Simulation summary

At the MACE-MPA-0 (machine-learned potential) level, trigonal Cd1 Cu3 Te6 Zn2 (P3m1) shows a volume of 29.2 Å³/atom.
According to r2SCAN + spin-orbit coupling, TlMgF$_{3}$ fluoroperovskite has a valence spin splitting of 0.00 meV, a valence spin splitting coefficient α of 0.00 eV Å, a conduction spin splitting of 0.00 meV and a conduction spin splitting coefficient α of 0.00 eV Å.
At the r2SCAN level, Sc5Ir (C2/m) shows an energy of formation of -0.38 eV/atom.
At the r2SCAN level, DyCr4Al8 (I4/mmm) shows a mean spins with what they induce (Cr) of 2.97 μB.
According to r2SCAN, rhombohedral Fe4 Mo1 Re7 (R3m) has a net moment of 0.00 μB/atom.
According to HSE06 + spin-orbit coupling, mobile electrons in hexagonal N7 Si4 Sr1 Y1 (P6$_{3}$mc) has a highest power factor over relaxation time (with a coefficient of at least 100 microvolt per K, 300 K) of 3.4 ×10¹⁰ W/(m K² s) and a highest power factor over relaxation time (with a coefficient of at least 100 microvolt per K, 600 K) of 20 ×10¹⁰ W/(m K² s).
At the HSE06 level, rhombohedral Cl6 K1 Na1 Sr2 (R3) (remark: doubtful) shows a hole mass (harmonic mean over directions) of 2.264 m_e.
At the r2SCAN level, YPdIn4 (Cmcm) shows an absorption of a small sphere in water (400 to 700 nm) of 12 μm²/μm³ and an absorption of a small sphere in water (700 to 1350 nm) of 3.8 μm²/μm³.
According to r2SCAN, tetragonal Rb1 S4 Y1 (P4/nbm) (absolute temperature 300 K) has a lattice thermal conductivity within one 100 nm grain (a) of 2.9 W/(m K), a lattice thermal conductivity within one 100 nm grain (b) of 2.9 W/(m K) and a lattice thermal conductivity within one 100 nm grain (c) of 0.98 W/(m K).
According to r2SCAN+U, monoclinic Ag3 Ni2 O6 Rh1 (C2/m) has a states at the Fermi level per eV per atom of its element (Ag 4d) of 0.16, a states at the Fermi level per eV per atom of its element (Ni 3d) of 0.29, a states at the Fermi level per eV per atom of its element (Rh 4d) of 0.99 and a states at the Fermi level per eV per atom of its element (O 2p) of 0.35.
According to r2SCAN, La2Y3Ga4 (P21/c) has an elastic constant (C46) of -5.4 GPa.
At the HSE06 level, orthorhombic Cl1 O4 Tl1 (Pnma) shows a theoretical band gap of 6.21 eV.
At the revPBE level, Zr$_{2}$InC MAX phase shows an elastic constant C33 of 208 GPa, an elastic constant C44 of 70.3 GPa and an elastic constant C66 of 91.9 GPa.
At the r2SCAN level, V4CoRh4 (I4/mmm) shows an interband ε2 (0.5 eV) of 111, an interband ε2 (0.75 eV) of 68, an interband ε2 (1 eV) of 54, an interband ε2 (1.25 eV) of 48, an interband ε2 (1.5 eV) of 50 and an interband ε2 (2 eV) of 45.
At the r2SCAN level, rhombohedral Ni1 Rh2 Y1 (R$\bar{3}$m) shows an energy of formation of -0.56 eV/atom.
At the r2SCAN level, Sc4GaSbN (Cmcm) shows a states at Fermi level with spin-orbit coupling of 0.57 per eV per atom.
At the HSE06 + spin-orbit coupling level, the GaAs$_{1-x}$Sb$_{x}$ (x = 0.3125)–Al$_{0.1875}$Ga$_{0.8125}$As$_{0.6875}$Sb$_{0.3125}$ heterointerface on a (001) AlAs substrate shows an electron barrier from the first layer into the second of 0.168 eV, a hole barrier from the first layer into the second of 0.0914 eV, a theoretical first layer's gap of 0.900 eV and a theoretical second layer's gap of 1.16 eV.
At the PBEsol level, hexagonal Te1 Zn1 (P6$_{3}$mc) shows a volume of 27.7 Å³/atom. As measured, Te1 Zn1 (F-43m) has a volume of 28.08 Å³/atom (diffraction).
At the HSE06 level, S$_{\mathrm{i}}^{×}$ in rhombohedral Ca1 S8 Sr1 Y4 (R3m) (28-atom host supercell, chemical potentials taken from the elemental phases) shows a defect formation energy of 0.55 eV.
At the r2SCAN level, monoclinic B4 Si3 (C2/m) shows an energy of formation of 0.02 eV/atom.
At the rMS-RPBEl level, tetragonal B2 Ni2 Ta1 (I4/mmm) shows an energy of formation of -0.53 eV/atom.
According to r2SCAN+rVV10, triclinic C$_{13}$H$_{12}$BrCl$_{2}$NO$_{5}$ (P$\bar{1}$) has an electron mass (at 31° from a) of 8.8 m_e and an electron mass (at 18° from [11−1]) of 18 m_e.
At the r2SCAN+U level, tetragonal Co1 Mg30 Mn1 O32 (P4/mmm) shows a net moment of 0.03 μB/atom.
According to HSE06 + spin-orbit coupling, mobile electrons in trigonal Al2 O6 W1 (P$\bar{3}$1m) has a Seebeck coefficient at 600 K (doping 1e+18 per cm³) of -806 μV/K, a Seebeck coefficient at 600 K (doping 1e+19 per cm³) of -607 μV/K, a Seebeck coefficient at 600 K (doping 1e+20 per cm³) of -409 μV/K and a Seebeck coefficient at 600 K (doping 1e+21 per cm³) of -215 μV/K.
According to HSE06, As vacancy in Ti2Ir2BiAs (Pm) (site 1b at 0.62 0.5 0.39) (remark: further charges may be stable) has a transition level above valence band (+1/0) of 0.44 eV, a transition level below conduction band (+1/0) of 0.80 eV, a transition level above valence band (0/-1) of 0.56 eV, a transition level below conduction band (0/-1) of 0.68 eV, a transition level above valence band (-1/-2) of 0.90 eV and a transition level below conduction band (-1/-2) of 0.34 eV.
At the r2SCAN level, orthorhombic Cu3 La2 Pd1 (Pmm2) shows an interband ε2 (3 eV) of 11 and an interband ε2 (5 eV) of 5.4.
At the HSE06 + spin-orbit coupling level, hole carriers in trigonal Ba1 Sb2 Sr2 (P$\bar{3}$m1) shows a Seebeck coefficient at 900 K (doping 1e+18 per cm³) of 690 μV/K, a Seebeck coefficient at 900 K (doping 1e+19 per cm³) of 493 μV/K, a Seebeck coefficient at 900 K (doping 1e+20 per cm³) of 300 μV/K and a Seebeck coefficient at 900 K (doping 1e+21 per cm³) of 135 μV/K.
At the r2SCAN level, monoclinic Cu2 Hf1 S1 Se1 Te1 (C2/m) (absolute temperature 300 K) shows a median free path (heat carriers) of 59 nm, a median speed (heat carriers) of 1.8 km/s and a median lifetime (heat carriers) of 27 ps.
According to r2SCAN+rVV10, BAs (110) covered by IrSb$_{3}$ (110) has a shortest distance across of 2.13 Å.
According to r2SCAN+rVV10, orthorhombic As1 Ba4 (Fdd2) has an electrons outside the atoms per formula unit of 0.15.
According to r2SCAN+U shifted to the HSE06 gap, monoclinic O6 Ta1 Ti2 (C2/m) has a refractive index at long wavelengths of 2.67, an electronic permittivity of 7.13, a birefringence at long wavelengths of 0.665, a birefringence at 589 nm of 0.847 and an onset of direct absorption at 1 per μm of 1.47 eV.
According to r2SCAN, HfFe4Zn (F-43m) has a mean Bader charge (Hf) of 1.47 e, a mean Bader charge (Fe) of -0.36 e and a mean Bader charge (Zn) of -0.05 e.